Calculated properties

C$_{14}$H$_{9}$CuN$_{6}$S in P-1 was studied in r2SCAN+rVV10, where its modulus of rigidity equals 7.2 GPa, its Young's modulus equals 19.1 GPa, its Poisson's ratio equals 0.32, its density equals 1.84 g cm⁻³, its B equals 13.9 GPa and its universal elastic anisotropy (A$_{U}$) equals 7.9.
Rb$_{3}$CuHg$_{2}$F$_{9}$ in C2/m was studied in r2SCAN+U, where its magnitude of the Cu spin magnetic moment with spin-orbit coupling equals 0.79 μ_B.
Within r2SCAN+U, Ti(SO3)2 in P21/c is found to have a ΔE$_{hull}$ of 62 meV/atom and a density of 2.90 g cm⁻³.
Within r2SCAN, La$_{2}$Cu$_{3}$Zn$_{5}$ in Ibam is found to have an absorptive part of the interband relative permittivity at 3 eV of 9.0 and an absorptive part of the interband relative permittivity at 5 eV of 6.1.
Within r2SCAN, Cu8Au in I4/mmm is found to have a density of states at the Fermi level with spin-orbit coupling of 0.29 per eV per atom.
Within r2SCAN+U, gamma-Co$_{2}$SiO$_{4}$ is found to have a ratio of bulk to shear moduli (K/G) of 2.35, a longitudinal sound velocity v$_{L}$ of 8.02 km s⁻¹, a transverse speed of sound of 4.18 km s⁻¹, an average acoustic velocity of 4.68 km s⁻¹, a Debye temperature of 654 K and a κ$_{ph}$,min of 2.0 W m-1 K-1. Experimentally, Co2SiO4 (Pnma) has a transverse speed of sound of 3.621 km/s (300 K, isotropic average from elastic moduli), a mean speed of sound of 4.039 km/s (measured elastic constants) and a Debye temperature of 548 K (single crystal, from elastic constants, mean sound speed from measured single-crystal elastic constants). Experimentally, Co2SiO4 (olivine, Pnma) has a longitudinal speed of sound of 7.004 km/s (single crystal, 298 K, Hill average of single-crystal constants, resonance).
Within r2SCAN+rVV10, Sr$_{2}$SnGeN in P2$_{1}$/m is found to have a bulk resistivity times mean free path along the axis where the product is largest of 478 ×10⁻¹⁶ Ω m².
Positive charge carriers (holes) in Sr$_{3}$In$_{5}$ in Cmcm was studied in r2SCAN with spin–orbit coupling (remark: The undoped crystal's own electrons and holes change the coefficient by 10 μV/K or more up to 10²¹ per cm³ at 300 K, up to 10²¹ at 600 K and up to 10²¹ at 900 K, and the second set's often at heavier doping and lower temperature too. Those values hang on the overlap, and on giving electrons and holes the same relaxation time. r2SCAN can close a real gap. HSE06 gives these bands no gap), where its thermopower at 600 K for a doping level of 1e+18 cm⁻³ equals 13 μV/K, its thermopower at 600 K for a doping level of 1e+19 cm⁻³ equals 13 μV/K, its thermopower at 600 K for a doping level of 1e+20 cm⁻³ equals 12 μV/K and its thermopower at 600 K for a doping level of 1e+21 cm⁻³ equals 9 μV/K.
Within r2SCAN, W$_{2}$CoB$_{2}$ in Immm is found to have a real permittivity ε′ at 633 nm of 6.1 and an Im(ε) at 633 nm of 25.
Within r2SCAN with HSE06 band edges, cobalt disilicide deposited on aluminum phosphide (001) (remark: this method failed a lab check: a barrier's change between two contacts on one III–V crystal; this method failed a lab check: a barrier's change between two nitrides or other such compounds on Si or Ge) is found to have an n-type barrier height of 0.93 eV and a p-type barrier height of 1.33 eV.
Ca$_{2}$OsH$_{6}$ in Fm-3m was studied in r2SCAN, where its stiffness coefficient c$_{11}$ equals 133 GPa, its stiffness coefficient c$_{12}$ equals 28.6 GPa and its stiffness coefficient c$_{44}$ equals 40.8 GPa.
Nb$_{5}$Pd$_{4}$P$_{4}$(100) in I4/m (P termination above Nb and NbPd) was studied in r2SCAN, where its average surface stress (f$_{xx}$ + f$_{yy}$)/2 (positive in tension) equals 2.2 N/m.